Computed values

orthorhombic MgB2O4 (Pbcn, orthorhombic); HSE; HSE06 Fermi surface complexity factor for electrons 1; HSE06 conduction-band effective mass in the light-mass direction 0.39 mₑ; HSE06 electron effective mass along the heaviest direction 0.57 mₑ; smallest HSE06 direct gap between the first and second conduction bands near the band edge 0.89 eV; assured electron complexity factor (HSE06) 1; assured HSE06 electron DOS effective mass 0.50 mₑ
AgZn2Ga (Imm2); r²SCAN; 4d orbital population per Ag atom (occupied states) 9.8; silver 4d band centre (filled states only, Fermi level at zero) -5.77 eV; 3d orbital population per Zn atom (occupied states) 10; zinc 3d band centre (filled states only, Fermi level at zero) -8.00 eV; 4s orbital population per Ga atom (occupied states) 1.5; gallium 4s band centre (filled states only, Fermi level at zero) -6.60 eV
orthorhombic Sr3Mg2Al9 intermetallic (Immm, orthorhombic); r²SCAN; volume-specific absorption cross-section σ_abs/V of a small sphere in H₂O (400–700 nm) 11 μm²/μm³; volume-specific absorption cross-section σ_abs/V of a small sphere in H₂O (700–1350 nm) 4.6 μm²/μm³
half-Heusler ZrCoBi, interstitial hydrogen (H_i), in the growth that favours it most; r2SCAN with HSE06 band edges (remark: further charges may be stable); formation energy for EF in the middle of the band gap 1.09 eV
hexagonal hafnium zirconium boride (Hf2ZrB6) (P6/mmm, hexagonal); r²SCAN; C11 607 GPa; C12 59.8 GPa; C13 122 GPa; C33 455 GPa; C44 265 GPa
cubic iridium silicide (Ir2Si) (Fm-3m, cubic); r²SCAN (remark: without LO-TO splitting); maximum zone-center phonon frequency (no LO-TO splitting) 386 1/cm
rhombohedral CoNi4 intermetallic (R-3m, rhombohedral), (10-11) face, outermost layer a half-occupied layer of Co, subsurface Ni; r²SCAN; outward relaxation of surface Co atoms relative to the slab center -0.14 Å
hexagonal Sc3Rh2In3 intermetallic (P-62m, hexagonal); r²SCAN; unscreened plasma frequency 4.31 eV; square root of the mean-square Fermi velocity 5.10 ×10⁵ m/s; ρλ 14.4 ×10⁻¹⁶ Ω m²; ħω_p,min 3.67 eV; Drude plasma energy (maximum over directions) 5.36 eV; product of bulk resistivity and mean free path (ρ0λ) along the optimal axis 10.6 ×10⁻¹⁶ Ω m²
rhombohedral Au3AsS3 (R3c, rhombohedral), at 300 K; r²SCAN; cubic anharmonic force as a percentage of the harmonic force at classical thermal displacements 20; % of heat-carrying phonon scattering from 4ph processes 30; percent of lattice heat conduction due to interband phonon tunneling 10
orthorhombic ScRhPtAu intermetallic (Pmmm, orthorhombic); r²SCAN; atomic volume 16.0 Å³ per atom
hexagonal SrPd4Al6 intermetallic (P-6m2, hexagonal); r²SCAN; unscreened plasma frequency 5.11 eV; square root of the mean-square Fermi velocity 7.75 ×10⁵ m/s; ρλ 15.4 ×10⁻¹⁶ Ω m²; ħω_p,min 3.84 eV; Drude plasma energy (maximum over directions) 7.00 eV; product of bulk resistivity and mean free path (ρ0λ) along the optimal axis 9.12 ×10⁻¹⁶ Ω m²
rutile GeO2, nitrogen–arsenic defect pair (NO–AsGe); PBE0 (remark: As_Ge–N_O(+4) has rearranged away from the named sites; As_Ge–N_O(+4) may not be converged); association energy (As_Ge (q = +1) + N_O (q = +3) ⇌ (As_Ge–N_O) (q = +4), isolated defects minus complex) -0.25 eV
monoclinic nickel aluminum phosphide (Ni2AlP) (P21/c, monoclinic); r²SCAN; mean Ni Bader volume 13.9 Å^3; mean Al Bader volume 6.9 Å^3; mean P Bader volume 14.2 Å^3
monoclinic cobalt carbide (CoC4) (C2/m, monoclinic); r2SCAN+rVV10; ρ 4.77 g/cm³; signed distance to the hull of all other phases (positive above) 540 meV atom⁻¹; cohesive energy 6.63 eV/atom
monoclinic nickel cobalt silicide (Ni2CoSi) (P21/m, monoclinic); r²SCAN; 3d-projected local density of states at the Fermi level per eV per nickel atom 0.77; 3d-projected local density of states at the Fermi level per eV per cobalt atom 1.07; 3p-projected local density of states at the Fermi level per eV per silicon atom 0.21
rhombohedral NiAuSn6 intermetallic (R-3, rhombohedral), (11-20) face, 12.7 Å film; r2SCAN+rVV10 (remark: doubtful: it includes the strain energy of another functional's geometry); surface energy per unit area 0.70 J/m^2
YGa2 (10-11) (P6/mmm)/Au (111) (Fm-3m); r2SCAN+rVV10; interfacial work of separation 2.43 J/m^2; shortest interatomic distance across the interface 2.50 Å; Φ(YGa2) − Φ(Au) -1.08 eV
gallium arsenide (GaAs), interstitial hydrogen (H_i); r²SCAN; metastable transition level ε(-/0) measured from the VBM 0.30 eV
hexagonal Zr3PtAu2Al3 intermetallic (P-62m, hexagonal); r²SCAN; 4d-projected local density of states at the Fermi level per eV per zirconium atom 0.59; 5d-projected local density of states at the Fermi level per eV per platinum atom 0.096; 5d-projected local density of states at the Fermi level per eV per gold atom 0.088; 3p-projected local density of states at the Fermi level per eV per aluminum atom 0.19
tetragonal AgCrTeF2 (P4/mmm, tetragonal); r²SCAN; per-axis rms displacement of Ag atoms from equilibrium at 0 K 0.050 Å; per-axis rms displacement of Cr atoms from equilibrium at 0 K 0.042 Å; per-axis rms displacement of Te atoms from equilibrium at 0 K 0.041 Å; per-axis rms displacement of F atoms from equilibrium at 0 K 0.068 Å
tetragonal ruthenium germanide (Ru2Ge3) (P-4c2, tetragonal); vdW-DF3-opt2; formation energy -0.32 eV/atom
ScCoFeSi2 (I-4m2); r²SCAN; a 3.812 Å; c lattice constant 9.328 Å
alpha-AlO(OH); PET-OMat, Reuss's bound at 300 K, on a structure that the potential relaxed and DFT didn't; K0 133 GPa [measured: bulk modulus = 145.3 GPa (ultrasonics by Haussühl)]
orthorhombic Cs2Te2S (Pnma, orthorhombic), start: r²SCAN; G0W0@r2SCAN; smallest vertical quasi-particle gap at the G₀W₀ level with an r²SCAN reference 2.33 eV; energy of the minimum direct gap above Eg in r²SCAN-based G₀W₀ 0.00 eV